{"compound": "triclinic CaCr2F12", "space_group": "P-1", "method": "r2SCAN+U+rVV10", "elastic stiffness constant C11 [GPa]": 26.7, "elastic stiffness constant C12 [GPa]": 6.8, "elastic stiffness constant C13 [GPa]": 13.0, "elastic stiffness constant C22 [GPa]": 37.5, "elastic stiffness constant C23 [GPa]": 20.4, "elastic stiffness constant C33 [GPa]": 37.1}
{"compound": "monoclinic Al3Cu7", "space_group": "C2/m", "method": "r2SCAN", "total magnetic moment per atom [Bohr magnetons per atom]": 0.00}
{"compound": "monoclinic ordered CoSe0.5S0.5", "space_group": "P2", "method": "r2SCAN+rVV10", "d ln M/d ln V": 1.71, "bulk modulus (K) [GPa]": 23.0}
{"compound": "tetragonal AgAs2In3Te2 (101)", "space_group": "P-4m2", "system": "outermost layer In, subsurface As and Ag", "method": "r2SCAN+rVV10", "work function Φ [eV]": 4.08}
{"compound": "monoclinic ErRb3Sc2Se6", "space_group": "C2/m", "method": "r2SCAN+rVV10", "remark": "4f levels left out", "ΔE_hull [meV atom⁻¹]": 4, "mass density [g/cm³]": 4.90}
{"compound": "monoclinic Cl4SeTe3Zr2", "space_group": "Cm", "system": "shear strain of +1.5% between the [100] and [010] directions", "method": "r2SCAN", "softest optical mode frequency at q = 0 (negative if unstable) [cm⁻¹]": 54.88}
{"compound": "monoclinic As8Ni3Rh", "space_group": "P2/m", "method": "r2SCAN", "unscreened Drude ħω_p [eV]": 3.38, "lowest bare plasma energy over all polarisations [eV]": 2.57, "lowest plasmon excitation energy [eV]": 20.57, "solar absorptance of an opaque sample [%]": 45, "T_lum (film thickness 10 nm) [%]": 17, "width of the hyperbolic region [eV]": 0.00}
{"compound": "Pm-3m SrTiO3(100)/Fm-3m CaO(100) heterostructure", "method": "r2SCAN+rVV10 with HSE06 band edges", "VBM of the film relative to the substrate [eV]": 0.350, "CBM of the film relative to the substrate [eV]": -1.63}
{"compound": "trigonal HfMo2O8 (hafnium molybdate)", "space_group": "P-3m1", "method": "r2SCAN+rVV10", "electron effective mass m* [mₑ]": 1.10}
{"compound": "orthorhombic F2NaO2Re", "space_group": "Cmcm", "method": "r2SCAN", "plasma frequency [eV]": 3.48, "rms electron group velocity at EF [×10⁵ m/s]": 5.52, "product of electrical resistivity ρ and carrier mean free path λ [×10⁻¹⁶ Ω m²]": 24.7, "ωp,min [eV]": 0.08, "max. plasma freq. [eV]": 5.26, "resistivity × MFP along the best axis [×10⁻¹⁶ Ω m²]": 13.9}
{"compound": "amorphous Si33.33O66.67", "system": "Ca interstitial (Ca(i)), site-averaged", "method": "HSE06", "remark": "this method missed its lab check; a learned potential made the glass; HSE06 spreads holes too much in silica", "ε_vert(0→+1) − E_VBM [eV]": 2.28, "E_CBM − ε_vert(0→+1) [eV]": 5.23}
{"compound": "triclinic C30H28CuN8O6S2", "space_group": "P-1", "method": "r2SCAN+rVV10", "main component Vzz of the EFG tensor at Cu [×10²¹ V/m²]": -11.4, "η of the EFG at Cu": 0.34, "modulus of the copper nuclear quadrupole coupling e²Qq/h [MHz]": 60.7, "maximum copper nuclear quadrupole resonance (NQR) frequency [MHz]": 30.9, "main component Vzz of the EFG tensor at S [×10²¹ V/m²]": 20.5, "η of the EFG at S": 0.07}
{"compound": "monoclinic Cu3GaLa2O6", "space_group": "C2/m", "method": "PBEsol", "remark": "doubtful: it relaxed to a cell whose proportions differ from the given one's by over 8%", "E_f [eV/atom]": -1.95}
{"compound": "triclinic TlC3H2S", "space_group": "P-1", "method": "r2SCAN", "remark": "without LO-TO splitting", "highest phonon wavenumber at q = 0 (without LO–TO splitting) [cm⁻¹]": 3174}
{"compound": "BiNbNiSe3", "space_group": "P21/m", "method": "r2SCAN", "CIE 1976 lightness": 71, "CIE 1976 a* coordinate": 0.00, "CIELAB b*": 5, "C*": 5}
{"compound": "monoclinic gallium(II) telluride", "space_group": "C2/m", "system": "+1.5% axial strain in the [010] direction", "method": "WC", "theoretical direct band gap [eV]": 0.802, "observed": "unstrained GaTe (C2/m): band gap 1.65 eV (room-temperature photoluminescence peak)"}
{"compound": "trigonal BaO6SbV", "space_group": "P-31c", "method": "HSE06", "theoretical Eg [eV]": 3.15}
{"compound": "orthorhombic AuGeNbO5", "space_group": "Pca21", "method": "r2SCAN", "total magnetic moment per atom [Bohr magnetons per atom]": 0.00}
{"compound": "tetragonal Ba7Bi3O2 (101)", "space_group": "I4/mmm", "method": "r2SCAN", "remark": "perhaps lowered by a distortion", "specific surface energy [J/m2]": 0.46}
{"compound": "Na3AcNp2Te6", "space_group": "C2/m", "method": "r2SCAN+rVV10", "actinium 6d occupation number per atom": 1.9, "actinium 5f occupation number per atom": 0.4, "occupied Ac 5f band center relative to the valence band maximum [eV]": -2.97, "neptunium 6d occupation number per atom": 1.9, "neptunium 5f occupation number per atom": 4.2, "occupied Np 5f band center relative to the valence band maximum [eV]": -0.76}
{"compound": "monoclinic CrO7RbV2 (100)", "space_group": "P2/c", "system": "outermost layer half a layer of Rb, subsurface O", "method": "r2SCAN+U", "site-projected magnetic moment of the outermost Cr atoms [μ_B]": 2.37}
{"compound": "orthorhombic In2O3 (indium sesquioxide)", "space_group": "Pbca", "method": "r2SCAN", "averaged In self-IFC [N/m]": 255, "averaged O self-IFC [N/m]": 185}
{"compound": "triclinic AlInSeTe3Zn", "space_group": "P1", "system": "mobile holes (h⁺)", "method": "r2SCAN + SOC", "maximum PF/τ at 300 K with a Seebeck coefficient of at least 100 μV/K in magnitude [×10¹⁰ W/(m K² s)]": 4.4, "maximum PF/τ at 600 K with a Seebeck coefficient of at least 100 μV/K in magnitude [×10¹⁰ W/(m K² s)]": 32}
{"compound": "ordered Hf0.5Zr0.5O2", "space_group": "Pc", "system": "O self-interstitial (O(i)), long-range-ordered alloy", "method": "r2SCAN", "remark": "the host may rearrange around O_i(+2)", "(+2/0) charge transition level above the VBM [eV]": 0.13}